Simulation summary

DFT-HSE06 predicts that a Si-for-Al substitution in AgCuAl2Te4 (I-4) (site 2b at 0 0 0.5) (remark: further charges may be stable) has a (+1/−1) charge transition level above the VBM of 1.37 eV and a (+1/−1) charge transition level below the CBM of 0.75 eV. DFT-r2SCAN predicts that Y3Mg3Au2Ga (P-62m) has an E_form of -0.66 eV per atom. DFT-HSE06 predicts that holes in NaNdSe2 (R-3m) has a Seebeck coefficient (1e+18 cm⁻³ doping, 300 K) of 614 μV K⁻¹, a Seebeck coefficient (1e+19 cm⁻³ doping, 300 K) of 416 μV K⁻¹, a Seebeck coefficient (1e+20 cm⁻³ doping, 300 K) of 222 μV K⁻¹ and a Seebeck coefficient (1e+21 cm⁻³ doping, 300 K) of 70 μV K⁻¹. HSE06, with r2SCAN's spin-orbit correction gives ZnIn2S4 (R3m) a calculated photodiode band gap of 1.07 eV. DFT-r2SCAN predicts that NbAg2Zn3 (P4/mmm) has a bulk resistivity times mean free path along the axis where the product is largest of 13.7 ×10⁻¹⁶ Ω m². DFT-r2SCAN predicts that V2CdC (P-3m1) has a net magnetization of 0.00 Bohr magnetons per atom. r2SCAN+rVV10 predicts that La3ScAs4 (R-3m) has a density ρ of 5.85 g/cm3, an E_compound − E_competing phases of 44 meV/atom, a cohesive energy of 5.38 eV per atom and a total DOS at the Fermi energy of 0.07 per eV per atom. DFT-r2SCAN gives CmP3O9 (C222_1) an E_hull of 0.0 meV/atom, a cohesive energy of 5.71 eV per atom, a density ρ of 4.62 g/cm3, a M_tot of 0.00 μB per formula unit and a heat of formation with spin-orbit effects included of -2.658 eV per atom. r2SCAN+rVV10 gives TmPaS4 (P2/m) (remark: 4f levels left out) an E_hull of 45 meV/atom and a density ρ of 5.58 g/cm3. DFT-r2SCAN predicts that MnAu2Zn2 (C2/m) has a bulk resistivity times mean free path along the axis where the product is largest of 23.5 ×10⁻¹⁶ Ω m². DFT-r2SCAN predicts that beta-Li3N (P6_3/mmc) has a B/G of 1.43, a longitudinal sound velocity v_L of 8.97 km/s, a transverse acoustic velocity of 5.39 km/s, a v_m of 5.97 km/s, a T_Debye of 873 K and a glass limit of κ_lat of 2.7 W/(m·K). Experimentally, Li3N (alpha, hexagonal, P6/mmm) has a Debye temperature of 670 K (single crystal, calorimetric, heat-pulse relaxation calorimetry). DFT-r2SCAN gives Pb2YSbO6 (C2/c) (at 300 K) a frequency at 50% cumulative lattice thermal conductivity of 38 cm-1 and a frequency at 90% cumulative lattice thermal conductivity of 222 cm-1.